First-principles data

Formula, Symmetry, System, measured, Theory, Remark, Result
LaSc₃O₆, #176, -, -, DFT-r2SCAN, -, calculated density 4.51 g/cm^3; decomposition energy ΔE_d (compound minus competing phases) 90 meV/atom; E_coh 7.06 eV atom⁻¹
BiTh₃Se₄I, #6, -, -, HSEsol, -, theoretical minimum direct energy gap 0.35 eV; calculated density 9.28 g/cm^3; decomposition energy ΔE_d (compound minus competing phases) 64 meV/atom
Y₃Sc₂Ge₃, #193, -, -, DFT-r2SCAN, -, mean atomic volume 23.0 Å³ per atom
β-GaSe, P63/mmc, "sheet, 3 layers", GaSe (phase not stated): surface electron affinity = 3.35 eV, PBE+D3(BJ), -, surface electron affinity 4.02 eV
RbZrRh₅As₂, #123, -, -, DFT-PBE, -, calculated density 7.87 g/cm^3; E_coh 5.23 eV atom⁻¹; density of states at the Fermi level 0.62 per eV per atom
BeZn₃Te₄, #215, -, -, PET-OMAD-S (machine-learned potential), -, v_t (polycrystal) 2.200 km s⁻¹; Debye temperature from elastic constants 244.8 K
scheelite-type bismuth arsenate, -, -, "density = 7.64 g/cm³ (tetrarooseveltite, scheelite type, from X-ray cell)", r²SCAN+rVV10, -, calculated density 7.68 g/cm^3; decomposition energy ΔE_d (compound minus competing phases) -147 meV/atom; E_coh 4.33 eV atom⁻¹
Zn2BPS6, C2, -, -, HSEsol, -, theoretical VBM–CBM gap 3.33 eV
ordered SnS₁.₅Se₀.₅, #8, "nanosheet, 2 layers", -, PBE+D3(BJ), -, energy of cleavage 0.34 J/m²
GaAs grown at 1000 °C (anion share 0.6) with Be at a doping level of 10^17 cm⁻³, -, -, -, HSE (33% exact exchange) defect energies in mass action, "in holes, at the solubility limit", log10 of the doping limit per cubic centimeter 20.24
Sr2RhH6, Fm-3m, -, -, DFT-r2SCAN, -, logarithmic moment ω_log of the Eliashberg spectral function at the r2SCAN level 49.7 meV; λ_ep⟨(ħω)²⟩ with the r²SCAN functional 2492 meV²
EuGaCl3, Cmcm, -, -, r²SCAN+rVV10, the magnetic order is undecided, maximum magnetic moment on an individual atom 6.85 μB; magnetic polarization J 0.61 T; E(lowest non-FM order) − E(FM) 0.0 meV per magnetic atom
fluorite-type PtGa₂, #225, +1.12% shear strain between [110] and [001], -, DFT-r2SCAN, -, lowest Γ-point phonon frequency excluding acoustic modes (imaginary reported as negative) 164.2 cm-1
Cs₂LiAlCl₆, #225, -, -, "PBEsol, of the electrons alone", -, optical refractive index 1.770; birefringence magnitude 0.000
Nb₂Br₇F₃, #5, start: r²SCAN, -, GW (G0W0 from r²SCAN), -, theoretical VBM–CBM gap 3.74 eV
Li4SnS3O, Cmc21, -, -, SevenNet-l3i5 (machine-learned potential), -, isotropic shear modulus μ (Hill approximation) 17.99 GPa; aggregate Young's modulus Y (VRH) 46.68 GPa; ν (Hill average) 0.297; longitudinal wave speed c_L in a polycrystal 4.813 km s⁻¹; v_t (polycrystal) 2.586 km s⁻¹; Debye temperature from elastic constants 329.6 K
PbSi₅C₃Ge₃, #156, at 4 GPa, -, rev-vdW-DF2, -, lattice parameter a 3.068 Å; unit-cell parameter c 22.27 Å; calculated density 5.503 g/cm^3; average nearest-neighbor distance 2.204 Å; shortest Ge nearest-neighbour distance 2.425 Å; largest Ge–ligand distance in the first coordination shell 2.649 Å
YGaN₂, #115, +0.75% biaxial strain in the (110) plane, -, PW91, -, electron band mass 0.22 m_0
gallium(II) sulfide, -, "nanosheet, two layers, parallel, S over S", -, PBE+D3(BJ), -, bilayer binding energy 0.187 J/m²
AgPbCuMn2Te4, Cmc21, -, -, DFT-r2SCAN, -, magnetic moment 0.00 Bohr magnetons per atom
cadmium oxide, #225, -, volume = 12.94 Å³/atom (diffraction), DFT-r2SCAN, -, mean atomic volume 13.0 Å³ per atom
strontium sulfide, #225, on the lattice of BaS, -, revTPSS, -, harmonic mean of the directional hole effective masses 0.601 m_0
Ra₃AsI₃, #47, -, -, DFT-HSE06, -, theoretical minimum direct energy gap 1.82 eV
RbNa₂AuO₂, #58, -, -, r²SCANh, -, theoretical VBM–CBM gap 3.31 eV
Li₆NiCo₂O₆F₃, #12, -, -, "harmonic phonons (r²SCAN+U, with PBEsol+U's Born charges)", -, "minimum Γ-point optical phonon frequency using r2SCAN with a Hubbard U correction (imaginary modes negative) 140 cm-1; highest Γ-point phonon frequency without LO-TO splitting (r2SCAN+U) 660 cm-1; min ω_ph(q) over cell-doubling q (r2SCAN+U, < 0 if imaginary) 19 cm-1; frequency of the most unstable phonon mode from r²SCAN+U (negative, or 0 if all modes are stable) 0 cm-1; phonon ω_max (r2SCAN+U) 690 cm-1; ⟨ω_ph⟩ (r2SCAN+U) 386 cm-1"
P-gold(I) bromide, -, -, "formation enthalpy = -14 kJ/mol (powder, 298.15 K, evaluated thermochemical table)", DFT-r2SCAN, -, ΔH_f -0.17 eV atom⁻¹
LuAl(BO₃)₂, #148, "temperature: 300, grain: 20", -, DFT-r2SCAN, -, "largest principal value of the r2SCAN BTE lattice thermal conductivity tensor at 300 K 13.48 W/(m K); average lattice thermal conductivity κ_L at 300 K without isotope scattering (Boltzmann transport equation, r2SCAN) 12.95 W/(m K); proportion of heat-carrying phonon scattering due to four-phonon interactions in an r2SCAN BTE calculation at 300 K 4 %; κ-weighted median phonon MFP (r2SCAN, BTE, 300 K) 87.6 nm"
Ga₃NP₂, #119, +0.75% biaxial strain in the (001) plane, -, DFT-PBEsol, -, mean atomic volume 16.9 Å³ per atom
B4 zinc oxide, -, at 2.5 GPa, "ZnO (P63mc): highest zone-centre phonon = 552 cm⁻¹ (the silent B1 mode, at 10 K, by inelastic neutron scattering, on a single crystal)", DFT-PBEsol, without LO-TO splitting, highest Γ-point phonon frequency 544 cm-1
CsAlS2, P-43m, -, -, G0W0 with the Bethe-Salpeter equation (from r²SCAN), -, theoretical optical gap E_opt from G_0W_0 plus the Bethe-Salpeter equation 4.64 eV; lowest zero-momentum exciton energy E_X (G0W0/BSE) 4.64 eV; theoretical excitonic binding energy entering the optical bandgap 0.85 eV
antimony selenobromide, #62, -, -, "a calculation of effective masses (r²SCAN on HSE06+D3's structure, without spin-orbit coupling)", -, "average hole effective mass 0.69 m_0; electron effective mass for density of states calculations 0.97 m_0; lowest eigenvalue of the electron effective-mass tensor at the r2SCAN level 0.23 m_0; largest principal value of the conduction-band effective mass tensor 0.61 m_0; energy of the next band above the CBM at the same k-point, relative to the CBM 0.46 eV; valence-band DOS effective mass 1.07 m_0"
LaTh₂, #139, -, -, DFT-r2SCAN, -, ΔH_f 0.04 eV atom⁻¹